Calculated properties

| crystal | symmetry | system | theory | remark | result | observed |
|---|---|---|---|---|---|---|
| RhYF6 | R-3 | - | r²SCAN | - | ν of the strongest IR band 503 1/cm; infrared intensity IIR of the strongest IR-active phonon 1281 km/mol; total infrared absorption intensity 2738 km/mol; maximum polar LO phonon wavenumber 631 1/cm | - |
| AlMgSiN3 | Cc | - | r²SCAN | - | ΔHf -1.40 eV atom⁻¹ | - |
| Pt3Sc2Lu | Cmmm | - | r²SCAN | - | modulus of rigidity 46 GPa; E 124 GPa | - |
| Bi2LaO4F | P4/mmm | - | r²SCAN | - | volume 16.6 Å^3/atom | - |
| Au2NiF8 | C2/m | - | LDA+U+SOC | - | magnetic moment 0.18 μ_B/atom | - |
| Ga2SnO3 | P2/m | - | r2SCAN+rVV10 | - | volume 13.4 Å^3/atom | - |
| Zn3Ru | P6_3/mmc | - | r²SCAN | - | volume 13.4 Å^3/atom | Zn3Ru (I4/mmm): volume = 13.80 Å³/atom (293 K, diffraction) |
| Rh26Zr | Fm-3m | - | LDA | - | density of states within about 0.4 eV of the Fermi energy 1.347 states/eV per atom | - |
| Ti2FeP | P21/m | - | r²SCAN | - | ΔHf -0.71 eV atom⁻¹ | - |
| 4H-silicon carbide | P6_3mc | (F_i–Ga_Si) defect complex | r²SCAN | - | (−2/0) CTL above the VBM 0.93 eV | - |
| BaSiP2O8 | R-3m | - | r²SCAN | - | energy above the ground-state hull 106 meV/atom; E_coh 5.74 eV atom⁻¹; crystallographic density Dx 3.80 g/cm³ | - |
| Zn5Pt4Sr2 | Fmmm | - | r²SCAN | - | mean Bader atomic volume of strontium 18.8 Å3; mean Bader atomic volume of platinum 25.2 Å3; mean Bader atomic volume of zinc 15.2 Å3 | - |
| Zn3Pd2Sr | Cmcm | - | r²SCAN | - | Vzz at the Sr nucleus -4.78 ×10²¹ V/m²; Sr-site field-gradient asymmetry parameter 0.38; abs(CQ) for Sr 35.3 MHz; highest zero-field quadrupole resonance frequency of the Sr nuclei 5.81 MHz; Vzz at the Pd nucleus -9.06 ×10²¹ V/m²; Pd-site field-gradient asymmetry parameter 0.19 | - |
| Sc5As4Te | Immm | - | r²SCAN | - | g(EF) 0.21 per eV per atom | - |
| In2ZnTi | P4/mmm | - | HSE06 | - | elastic constant C13 55.57 GPa; elastic constant C33 171.3 GPa; elastic constant C44 46.20 GPa; Hill-averaged Poisson ratio 0.260; longitudinal wave velocity of the polycrystalline aggregate 4.635 km/s; polycrystalline transverse sound velocity 2.642 km/s | - |
| Al3AgNiRh | Amm2 | - | PBEsol | - | ΔHf -0.57 eV atom⁻¹ | - |
| C10H18N2O7 | Pc | - | r2SCAN+rVV10 | - | elastic constant C44 10.9 GPa; elastic constant C55 8.8 GPa; elastic constant C66 9.2 GPa; elastic constant C15 -0.5 GPa; elastic constant C25 -1.7 GPa; elastic constant C35 -0.3 GPa | - |
| (100)-oriented SnZr8 surface | I4/mmm | top layer Zr2Sn, then 3 Zr and, on the other side, top layer 3 Zr, then 3 Zr | r²SCAN | - | surface energy γ̄ (mean of top and bottom surfaces) 1.74 J/m²; tensile surface stress averaged over both faces and all in-plane directions 1.7 N/m | - |
| Cr7Al2 | P-3m1 | - | PBEsol | - | elastic constant C33 413.4 GPa; elastic constant C44 94.55 GPa; Hill-averaged Poisson ratio 0.303; longitudinal wave velocity of the polycrystalline aggregate 7.444 km/s; polycrystalline transverse sound velocity 3.955 km/s; elastic Debye temperature θD 578.3 K | - |
| ordered CdTe0.75Se0.25 | R3m | point defect Te_i, in the growth regime where the defect forms most readily | r2SCAN+rVV10 with HSE06 band edges | - | energy of defect formation with the Fermi level at the gap centre 1.45 eV | - |
| Bi2AgS4 | Fd-3m | - | r2SCAN+rVV10 | metallic, and in good metals electrons carry most of the heat | ratio of bulk modulus to shear modulus 5.12; longitudinal sound velocity vL 3.63 km/s; S-wave velocity VS 1.43 km/s; Debye-averaged speed of sound 1.62 km/s; characteristic Debye temperature Θ 164 K; minimum lattice contribution to the thermal conductivity 0.42 W/mK | - |
| InFe17O24 | Imm2 | - | r2SCAN+U | - | number of electrons in occupied 2p states per O atom 5.2; band center ε_2p − E_VBM of occupied O states -4.55 eV | - |
| HgRb2O2 | I4/mmm | - | r²SCAN | - | ΔHf -1.16 eV atom⁻¹ | - |
| cobalt sulfate | Pnma | - | r2SCAN+U | - | rms vibrational amplitude of cobalt along a single axis at T = 298 K 0.089 Å; rms vibrational amplitude of sulfur along a single axis at T = 298 K 0.071 Å; rms vibrational amplitude of oxygen along a single axis at T = 298 K 0.094 Å | - |
| CoPt8 | I4/mmm | at 5 GPa | HSEsol | - | volume 14.3 Å^3/atom | - |
| MnZnTeSe | R3m | - | r²SCAN | - | paramagnetic Curie temperature θp -345 K | - |
| Pd2Mg8Si | C2/m | - | r²SCAN | - | number of electrons in occupied 4d states per Pd atom 9.7; EF-referenced center of mass of the occupied Pd 4d partial DOS -3.44 eV; number of electrons in occupied 3p states per Si atom 4.4; EF-referenced center of mass of the occupied Si 3p partial DOS -2.74 eV | - |
| Zr6Co7Al16 | Fm-3m | - | r²SCAN | - | d ln μ/d ln V of the magnetic moment μ 2.76; bulk modulus (K) 137 GPa | - |
| FeV3 | Fm-3m | - | r²SCAN | - | g(EF) 0.66 per eV per atom | - |
| Co3U3Sb4 | I-43d | - | HSE06 | - | calculated energy gap 0.00 eV | band gap = 0 eV (metallic, no gap) |
| Pt4MoTa | Pmmm | - | PET-MAD-S 1.6 (machine-learned potential) | - | lowest optical phonon frequency at Γ (imaginary shown as negative) 75.98 1/cm | - |
| Li4B3C5 | P6_3/mmc | - | r²SCAN | - | crystallographic density Dx 2.28 g/cm³; signed distance to the hull of all other phases (positive above) 25 meV/atom; E_coh 5.57 eV atom⁻¹; DOS at the Fermi level 0.06 per eV per atom | - |